Computed values

| compound | space group | case | theory | volume per atom [Å³/atom] | expt. |
|---|---|---|---|---|---|
| Bi2Si3O9 | P63/m | +1.5% biaxial strain in the (10-10) plane | GGA-PBEsol | 14.1 | - |
| ordered In0.25Al0.75P | Amm2 | pressurized to 6 GPa | r²SCAN | 20.4 | - |
| Ge4TiV | F222 | - | r²SCAN | 15.1 | - |
| AgAlSeTe | Cc | - | GGA-PBEsol | 26.8 | - |
| SnV4W4 | Imm2 | pressurized to 2 GPa | GGA-PBEsol | 14.9 | - |
| Ba2Ti3O8 | C2/c | - | r²SCAN+U | 15.1 | - |
| ordered V5In0.5Ga0.5 | C2/m | -2% biaxial strain parallel to (100) | r²SCAN | 13.6 | - |
| Cu2Ga2Mg7 | C2/m | - | r²SCAN | 18.6 | - |
| DyTl | Pm-3m | - | r²SCAN | 26.7 | volume 26.22 Å³/atom (diffraction) |
| O2Y | P4_2/mnm | - | MACE-MPA-0 (machine-learned potential) | 16.5 | O2Y (P21/c): volume 17.16 Å³/atom (diffraction) |
| Na3S2Se2V | Cmm2 | - | vdW-DF2 | 41.9 | - |
| Mg6IrAu5 | Cmmm | - | r²SCAN | 17.0 | - |
| Er2Mg | I4/mmm | - | r²SCAN | 28.4 | - |
| Al4Ni5Ta | P4/mmm | - | r²SCAN | 12.2 | - |
| NiPdPtSi3 | R3m | - | PET-OMat-S (machine-learned potential) | 15.1 | - |
| CoCuPt | P4/nmm | - | r²SCAN-L | 12.9 | - |
| CaCu4Si3 | P4/mmm | - | r²SCAN | 15.1 | - |
| CuNd3S7Si | P6_3 | - | r²SCAN | 21.7 | - |
| HfNi2Ru4Zn | Amm2 | -0.75% biaxial strain in the (001) plane | r²SCAN | 13.6 | - |
| Cs4K2PSb | P-6m2 | - | PET-OMAD-S+D3(BJ) (machine-learned potential) | 40.5 | - |
| α-BiB3O6 | C2 | - | r²SCAN | 11.4 | volume 11.13 Å³/atom (diffraction) |
| Br3Ce2N | I4_1/a | - | r²SCAN+U | 27.5 | volume 26.93 Å³/atom (diffraction) |
| Se2SnZn | P3m1 | pressurized to 2 GPa | rev-vdW-DF2 | 26.2 | - |
| V4AgTe8 | F-43m | - | r²SCAN | 26.6 | - |